DFT results

When Mo₂NiPt (space group Pmm2) (1 + 1 superlattice) is calculated with EAM (force field), the cell volume per atom is 14.8 Å³/atom.

When Ga₂AlSbSe₃ (space group Cm) is calculated with PET-MAD-S 1.6 (machine-learned potential), the cell volume per atom is 27.2 Å³/atom.

We ran WC on W₂RuNi (space group P4/mmm) and found that its cell volume per atom is 13.8 Å³/atom.

We ran PET-OMat-S (machine-learned potential) on LaPdCuCd (space group R3m) and found that its cell volume per atom is 21.9 Å³/atom.

When Ag4HgGe2S7 (space group Cc) is calculated with HSE06, the cell volume per atom is 23.1 Å³/atom. Experiment gives it a volume of 22.32 Å³/atom (diffraction).

When ErV2Al20 (space group Fd-3m) is calculated with r2SCAN, the cell volume per atom is 16.1 Å³/atom. Experimentally, ErV2Al20 (Fd-3m) has a volume of 16.63 Å³/atom (diffraction).

We ran MACE-MPA-0 (machine-learned potential) on ZrNb₃O₆ (space group R-3) and found that its cell volume per atom is 14.5 Å³/atom.

We ran r²SCAN+D3(BJ) on cubic spinel CdIn₂O₄ and found that its cell volume per atom is 13.8 Å³/atom. As measured, CdIn2O4 (Fd-3m) has a volume of 13.75 Å³/atom (diffraction).

We ran rev-vdW-DF2 on Nb₃MoN₄ (space group P-6m2) (+1.5% biaxial strain in the (0001) plane) and found that its cell volume per atom is 10.7 Å³/atom.

When Li₂MgGeTe₄ (space group I-42m) is calculated with HSE06, the cell volume per atom is 30.8 Å³/atom.

When Ca₃Cu₂O₄Cl₂ (space group I4/mmm) is calculated with r2SCAN, the cell volume per atom is 14.4 Å³/atom.

We ran WC on Y3Rh2Pt (space group P4/mmm) and found that its cell volume per atom is 19.9 Å³/atom.

When Ca₂Y₂Sc₂ZrTiO₁₂ (space group Pc) is calculated with r2SCAN, the cell volume per atom is 12.2 Å³/atom.

When TiCuAl2 (space group P4/mmm) is calculated with r2SCAN, the cell volume per atom is 14.4 Å³/atom.

We ran r2SCAN on CaAuGa₆ (space group P4/mmm) and found that its cell volume per atom is 19.5 Å³/atom.

When Hf6MnAl2 (space group P-62m) is calculated with r2SCAN, the cell volume per atom is 19.8 Å³/atom.

When Pt₅In (space group P-62m) (+0.8% biaxial strain in the (0001) plane) is calculated with mBEEF, the cell volume per atom is 15.5 Å³/atom.

We ran PBEsol on θ-Ni2Si (space group P63/mmc) and found that its cell volume per atom is 10.6 Å³/atom. As measured, it has a volume of 10.22 Å³/atom (diffraction).

When Zr₂CSb (space group P6₃/mmc) is calculated with LDA, the cell volume per atom is 17.2 Å³/atom.

When Sr2CuZn2 (space group C2/m) is calculated with r2SCAN, the cell volume per atom is 26.6 Å³/atom.

When Ca₃RhZn₂ (space group Pnma) is calculated with r2SCAN, the cell volume per atom is 25.5 Å³/atom.

We ran optPBE-vdW on Lu₂Ga (space group I4/mmm) and found that its cell volume per atom is 24.1 Å³/atom.

When AgGaSeS (space group Cc) is calculated with r2SCAN, the cell volume per atom is 23.1 Å³/atom.

We ran r2SCAN on YCuZnGe₂ (space group I-4m2) and found that its cell volume per atom is 17.5 Å³/atom.